DFT results

Calculations on C13H12HgN8 (space group P-1) with r2SCAN+rVV10 yield an energy above the convex hull of 318 meV/atom, an energy of cohesion of 4.79 eV per atom, a density of 2.33 g/cm³ and a formation energy per atom including spin-orbit coupling of 0.131 eV per atom.
With r2SCAN+rVV10, we obtain for C3H6N6O (space group P2_1/c) an energy above the convex hull of 424 meV/atom, an energy of cohesion of 4.24 eV per atom and a density of 1.60 g/cm³.
With r2SCAN+rVV10, we obtain for Rb3Tl3BaI8 (space group R-3m) an energy above the convex hull of 42 meV/atom, an energy of cohesion of 2.91 eV per atom, a density of 4.63 g/cm³ and a formation energy per atom including spin-orbit coupling of -1.310 eV per atom.
With r2SCAN+rVV10, we obtain for C12H12Cl2CuN2O10 (space group P-1) an energy above the convex hull of 583 meV/atom, an energy of cohesion of 4.47 eV per atom and a density of 2.01 g/cm³.
Calculations on Na2CrBr4 (space group C2/m) with r2SCAN+U+rVV10 yield an energy above the convex hull of 16 meV/atom and a density of 3.59 g/cm³.
Calculations on CsMn(PO4)2 (space group C2/m) with r2SCAN+U yield an energy above the convex hull of 65 meV/atom and a density of 3.47 g/cm³.
Calculations on LaMnSbO (space group P4/nmm) with DFT-r2SCAN yield an energy above the convex hull of 0.0 meV/atom, an energy of cohesion of 5.16 eV per atom, a density of 6.35 g/cm³ and a formation energy per atom including spin-orbit coupling of -2.025 eV per atom.
With r2SCAN+rVV10, we obtain for C6H2N6O2 (space group P21/c) an energy above the convex hull of 353 meV/atom, an energy of cohesion of 5.35 eV per atom and a density of 1.95 g/cm³.
With DFT-r2SCAN, we obtain for Tb5As2O10Cl (space group C2/m) (remark: 4f levels left out) an energy above the convex hull of 0.0 meV/atom and a density of 7.22 g/cm³.
Calculations on Sr3CoTaO7 (space group Aea2) with r2SCAN+U yield an energy above the convex hull of 26 meV/atom, a density of 6.30 g/cm³ and a formation energy per atom including spin-orbit coupling of -2.889 eV per atom.
With r2SCAN+rVV10, we obtain for C2H7N3O3 (space group Pna21) an energy above the convex hull of 269 meV/atom, an energy of cohesion of 4.10 eV per atom and a density of 1.68 g/cm³.
With r2SCAN+rVV10, we obtain for SnAs4Te7 (space group P-3m1) an energy above the convex hull of 27 meV/atom, an energy of cohesion of 2.80 eV per atom, a density of 6.34 g/cm³ and a formation energy per atom including spin-orbit coupling of -0.023 eV per atom.
Calculations on Eu2Mo2O7 (space group R-3m) with r2SCAN+U (remark: One compound that might be among its lowest competing phases, Eu4Mo4O11 (from the Materials Project, space group Pbam, with 76 atoms in its primitive cell), went uncalculated, so the energy above the hull may be too low) yield an energy above the convex hull of 0.0 meV/atom.
Calculations on CsIF8 (space group P4/nmm) with DFT-r2SCAN yield an energy above the convex hull of 0.0 meV/atom, an energy of cohesion of 2.71 eV per atom, a density of 4.29 g/cm³ and a formation energy per atom including spin-orbit coupling of -1.799 eV per atom.
Calculations on Li6ZnF8 (space group Fm-3m) with DFT-r2SCAN yield an energy above the convex hull of 40 meV/atom, an energy of cohesion of 4.21 eV per atom and a density of 3.17 g/cm³.
With DFT-r2SCAN, we obtain for TlAlV2O8 (space group C2/m) an energy above the convex hull of 0.0 meV/atom, an energy of cohesion of 5.48 eV per atom, a density of 5.07 g/cm³ and a formation energy per atom including spin-orbit coupling of -2.323 eV per atom.